1. rhombohedral MgCN$_2$ (R-3m), uniaxial [0001] strain of -1%: B3LYP calculated lowest direct bandgap 6.267 eV
2. tetragonal Al$_2$BAs$_3$ (I-4m2), 8 GPa: HSE06 calculated lowest direct bandgap 1.635 eV
3. tetragonal Rb$_2$NaLiSe$_2$ (P-4m2): r2SCAN calculated lowest direct bandgap 2.841 eV
4. alpha-PbO, uniaxial [110] strain of -2%: LDA (VWN) calculated lowest direct bandgap 2.094 eV [measured: unstrained PbO (P4/nmm): smallest direct gap 2.84 eV (300 K, optical absorption)]
5. rhombohedral Hf$_2$PtNiSi$_2$ (R3m): LDA calculated lowest direct bandgap 1.271 eV
6. orthorhombic GaAl$_3$P$_2$As$_2$ (Pmm2), 1.5 GPa: PBEsol calculated lowest direct bandgap 1.293 eV
7. CaGeF6 (Fm-3m), on the lattice of CaTiF6: PBE0-1/3 calculated lowest direct bandgap 10.28 eV
8. monoclinic K$_2$NaLiZn$_2$O$_4$ (Cm), using the Rb$_2$NaLiZn$_2$O$_4$ cell parameters: PBE0-1/3+SOC calculated lowest direct bandgap 4.545 eV
9. (001)-oriented monoclinic YAgSSe surface (P2$_1$), 13.0 Å slab: HSE06 calculated lowest direct bandgap 2.488 eV
10. Al8P3Sb5 (P3m1), on the lattice of Ga8P3Sb5: revTPSS calculated lowest direct bandgap 0.263 eV
11. Ba3Al2WO9 (P-3m1): vdW-DF3-opt1 calculated lowest direct bandgap 2.597 eV
12. AlSe2 (P1): r2SCAN+D3(BJ) calculated lowest direct bandgap 1.639 eV
13. rock-salt BaO (Fm-3m), -0.5% biaxial strain in the (110) plane: DD-r2SCANH calculated lowest direct bandgap 4.114 eV [measured: unstrained BaO (NaCl type, Fm-3m): smallest direct gap 3.98 eV (single crystal, 2 K, direct gap at X point)]
14. rhombohedral TeS$_2$ (R-3m), uniaxial [11-20] strain of +2.4%: HSE06+D3 calculated lowest direct bandgap 1.036 eV, strain energy per atom 4.048 meV atom⁻¹, uniaxial stress (+ tensile, − compressive) 2.114 GPa
15. rhombohedral GeSb$_2$S$_2$Te$_2$ (R3m): r2SCAN0 calculated lowest direct bandgap 0.445 eV
16. weberite Sr$_2$Sb$_2$O$_7$, -2.4% (001) biaxial strain: HSE06 calculated lowest direct bandgap 3.992 eV
17. tetragonal B$_2$NP (P-4m2), 2 GPa: DD-RSH-CAM calculated lowest direct bandgap 2.231 eV
18. tetragonal BeZnS$_2$ (P-4m2), (001) plane strained biaxially by +3%, remaining dimensions unchanged: r2SCAN calculated lowest direct bandgap 3.674 eV
19. TlPbFCl2 (P21/m, #11): HISS calculated lowest direct bandgap 4.469 eV
20. (100)-oriented monoclinic Ba$_2$GaSnAs surface (P2$_1$/m), 7.5 Å slab: r2SCAN (remark: doubtful: the gap is so narrow that the bands may be crossed or inverted) calculated lowest direct bandgap 0.397 eV
21. Rb3RhH6 (Fm-3m), at 3 GPa: PBEsol calculated lowest direct bandgap 3.245 eV
22. B-type Sc$_2$O$_3$: HSE06 calculated lowest direct bandgap 5.565 eV [measured: Sc2O3 (Ia-3): band gap 5.7 eV]
23. CdGa4P4Se (R3m), +1% uniaxial strain along [0001], other dimensions held: DD-r2SCANH calculated lowest direct bandgap 2.200 eV
24. Rb2ZrClI3Br2 (Cm), +1% uniaxial strain along [001]: HISS calculated lowest direct bandgap 3.384 eV, strain energy per atom 0.157 meV atom⁻¹, uniaxial stress (+ tensile, − compressive) 0.119 GPa